With hybrid DFT (HSE06), we obtain for a Si–N defect pair (Si_Al–N_i) in wurtzite AlN [P63mc] (remark: the host may rearrange around Si_Al–N_i(-2)) a transition level above valence band (0/-2) of 4.63 eV and a transition level below conduction band (0/-2) of 0.97 eV.
With r2SCAN+U, we obtain for garnet-type V3Sc2Na3O12 a bulk modulus of 80 GPa.
Calculations on Mg at the In position (Mg_In) in spinel In2ZnS4 (at the defect's most favorable μ limit) with r2SCAN with HSE06 band edges (remark: further charges may be stable) yield a formation energy with Fermi level in mid gap of 0.63 eV.
Calculations on amorphous tantalum silicon zirconium yttrium oxide (Ta0.38Si0.3Zr0.22Y0.1O2.14) with r2SCAN+rVV10 (remark: a learned potential made the glass) yield a Cahill-Pohl minimum thermal conductivity at 300 K of 0.82 W/(m K), a Cahill-Pohl minimum thermal conductivity at high temperature of 0.89 W/(m K), a longitudinal speed of sound of 4.40 km/s and a transverse speed of sound of 2.40 km/s.
Calculations on PdYb2Ge6 [Cmce] with DFT (r2SCAN) yield a resistivity times mean free path along worst axis of 42.2 ×10⁻¹⁶ Ω m².
Calculations on CuRh3B2 [Ibam] with DFT (r2SCAN) yield a field gradient Vzz (Cu) of -2.76 ×10²¹ V/m², a field gradient's asymmetry (Cu) of 0.11, a quadrupole coupling size (Cu) of 14.7 MHz, a highest NQR line (Cu) of 7.34 MHz, a field gradient Vzz (B) of 0.10 ×10²¹ V/m² and a field gradient's asymmetry (B) of 0.07.
With DFT-PBEsol, we obtain for Ta3Rh5 [Cmmm] (+2.4% biaxial strain in the (010) plane) a density of states within about 0.2 eV of the Fermi level of 0.895 states/eV per atom, an energy relative to the unstrained cell of 18.62 meV/atom and a mean in-plane stress, positive in tension of 7.794 GPa.
With r2SCAN+rVV10, we obtain for Ni (001)/SiC (110) (zinc blende type) a spacing of 1.72 Å.
With r2SCAN+SOC, we obtain for CoPd [Cmmm] a spin magnetisation of 1.07 T. In experiments on CoPd (alloy, Fm-3m), the saturation moment per atom is 1.165 μB (magnetic induction).
Calculations on C15H13ClO5 [P-1] with r2SCAN+rVV10 shifted to the HSE06 gap yield a refractive index at 589 nm (nearly perpendicular to the bc plane) of 1.56, a refractive index at 589 nm (at 24° from b) of 1.92 and a refractive index at 589 nm (at 33° from c) of 2.17.
Calculations on V2PdO6 [C2/c] (calculated at 300 K) with DFT (r2SCAN) yield a lattice thermal conductivity (a) of 4.6 W/(m K), a lattice thermal conductivity (b) of 2.8 W/(m K) and a lattice thermal conductivity (c) of 4.3 W/(m K).
Calculations on AuTm [Cmcm] with DFT (r2SCAN) yield a states at the Fermi level of 0.67 per eV per atom.
With DFT (r2SCAN), we obtain for GaCu2Ba2 [Immm] a wavelength (dip in reflectance) of 400 nm and a reflectance (dip in reflectance) of 42 %.
With r2SCAN+rVV10, we obtain for S24PBr3 [R3m] an energy above hull of 8 meV/atom, a cohesive energy of 2.98 eV/atom and a density of 2.34 g/cm³.
With r2SCAN+rVV10 with HSE06 band edges, we obtain for Li at the Hg position (Li_Hg) in HgNO4H [P21/c] a unpaired electrons (charge +1) of 0.00, a unpaired electrons (charge 0) of 1 and a unpaired electrons (charge -1) of 0.00.
With r2SCAN+rVV10 with HSE06 band edges, we obtain for the ZrNI/MoSi2N4 vdW heterojunction (remark: this method failed a lab check: barrier for holes) a hole barrier from the lower sheet into the upper of -0.627 eV.
With DFT (r2SCAN), we obtain for In5La3O12 [Ia-3d] a mean linear thermal expansion at 300 K in the full quasi-harmonic approximation by r2SCAN of 7.9 10⁻⁶/K and a share of the positive part of the expansion at 300 K that modes with a negative Grüneisen parameter cancel, by r2SCAN of 1 %.
Calculations on AgLa3GeSe7 [P63] with hybrid DFT (HSE06) yield an energy of formation of -1.59 eV/atom.
Calculations on AlRb3As2 [Ibam] with r2SCAN+rVV10 yield an electrons per atom (filled shells, Rb 4p) of 6.0, a band centre from the valence band top (filled shells, Rb 4p) of -12.31 eV, an electrons per atom (filled shells, Al 3p) of 1.9, an electrons per atom (filled shells, As 4s) of 1.6, a band centre from the valence band top (filled shells, As 4s) of -9.66 eV and an electrons per atom (filled shells, As 4p) of 4.4.
With DFT (r2SCAN), we obtain for Y4C2O [Imma] a nearest neighbours (Y–C) of 2.45 Å and a nearest neighbours (Y–O) of 2.51 Å.
Calculations on Ta3Mo [Immm] (8 GPa) with DFT-PBEsol yield a lowest optical phonon at the zone centre (negative if imaginary) of 135.6 cm⁻¹.
With r2SCAN+U, we obtain for ScIn2VO6 [R3] an electron mass (in the ab plane) of 0.47 m_e and an electron mass (along c) of 0.68 m_e.
Calculations on orthorhombic perovskite TiCaO3 with DFT (r2SCAN) yield a highest mode slope of 5.3 cm-1/GPa, a highest mode Gruneisen parameter of 1.24, a least Gruneisen parameter of modes from 50 cm-1 of 0.72 and a bulk modulus of 191 GPa. In experiments on it, the bulk modulus is 176 GPa.
With DFT (r2SCAN), we obtain for ZnAu2Ag2 [C2/c] a net moment of 0.00 μB/atom.